Experimental results

formula & method & conventional cell volume \\
\hline
ScAg4 (MoNi4 type (D1a), I4/m, Z = 2, powder) & experiment & 175.8 Å³, or 17.58 Å³ per atom \\
Ca2Ti2O6 (pyrochlore, Fd-3m, 80 atoms per cell, ICDD reference) & experiment & 986 Å³, or 12.32 Å³ per atom \\
RbB(CN)4 (tetragonal, I41/a, Z = 4) & experiment & 754.5 Å³, or 18.86 Å³ per atom \\
Mn3Sb (Pm-3m, 4 atoms per cell, X-ray diffraction) & experiment & 63.9 Å³, or 15.98 Å³ per atom \\
KSmO2 (α-NaFeO2 type, R-3m, hexagonal axes, 12 atoms per cell, X-ray powder diffraction) & experiment & 202.5 Å³, or 16.87 Å³ per atom \\
Lu8CoIn3 (P63mc, 24 atoms per cell, X-ray powder diffraction) & experiment & 602.5 Å³, or 25.11 Å³ per atom \\
SnP2S6 (layered rhombohedral R3, R3, hexagonal axes, Z = 3, hexagonal setting) & experiment & 605.4 Å³, or 22.42 Å³ per atom \\
Ba3NbGa3(SiO7)2 (P321, Z = 1, single crystal, 296 K, single-crystal X-ray diffraction) & experiment & 325.9 Å³, or 14.17 Å³ per atom \\
Nd5Fe2B6 (R-3m, hexagonal axes, Z = 3, diffraction) & experiment & 627.6 Å³, or 16.09 Å³ per atom \\
LuNi4B (P6/mmm, Z = 2, 298 K) & experiment & 145.9 Å³, or 12.15 Å³ per atom \\
FeO (R-3m, hexagonal axes, Z = 3, 8 K, diffraction) & experiment & 60.4 Å³, or 10.07 Å³ per atom \\
GdCo2 (Fd-3m, Z = 8) & experiment & 381.1 Å³, or 15.88 Å³ per atom \\
NHS3 (Pbca, 80 atoms per cell, diffraction) & experiment & 1470 Å³, or 18.37 Å³ per atom \\
FeSe (B8_1, P63/mmc, Z = 2) & experiment & 67.52 Å³, or 16.88 Å³ per atom \\
C5H10O3N2 (P212121, Z = 4, 100 K, diffraction) & experiment & 689.1 Å³, or 8.61 Å³ per atom \\
Cr2O3 (corundum, R-3c, hexagonal axes, Z = 6, 1343 K) & experiment & 296.2 Å³, or 9.87 Å³ per atom \\